Simulation summary

- La$_{5}$RhTe$_{4}$ [I4/mmm]: r2SCAN+rVV10 worst-axis resistivity scaling figure of merit ρ$_{0}$ × λ 87.8 ×10⁻¹⁶ Ω m²
- S$_{2}$SeY$_{2}$ [Immm], temp. 300 K: r2SCAN+rVV10 phonon frequency at 50% of cumulative κ$_{lat}$ (grain size 100 nm) 88 1/cm, phonon frequency at 90% of cumulative κ$_{lat}$ (grain size 100 nm) 185 1/cm
- OsSiZr [P-62m]: BEEF-vdW volume per atom 16.1 Å3/atom
- Ti15NbO32 [P-4m2]: r2SCAN+U magnetic moment per atom 0.00 μ_B/atom
- hexagonal yttrium disilicide (10-11)/silver pertechnetate (001) junction: r2SCAN+rVV10 (remark: this method failed a lab check: work of separation) ideal work of separation (W$_{sep}$) 2.24 J m⁻²
- Pt$_{2}$SrZr [P4/mmm]: r2SCAN meta-GGA Drude plasma frequency 4.55 eV, root-mean-square Fermi velocity 5.80 ×10⁵ m/s, electrical resistivity times electron MFP 14.9 ×10⁻¹⁶ Ω m², min. plasma freq. 3.62 eV, ħω_p (max) 4.95 eV, ρλ along the most favorable axis 13.6 ×10⁻¹⁶ Ω m²
- Ba$_{2}$CaI$_{2}$S$_{2}$ [I4/mmm]: r2SCAN+rVV10 distance to the convex hull 52 meV per atom, atomization energy per atom 4.50 eV/atom, density ρ 4.34 g cm⁻³, formation energy per atom including spin-orbit coupling -2.248 eV/atom
- L12 Ni$_{3}$Ti [Pm-3m]: AM05 volume per atom 11.2 Å3/atom; vs experimental value: Ni3Ti (P63/mmc): volume = 11.67 Å³/atom (diffraction)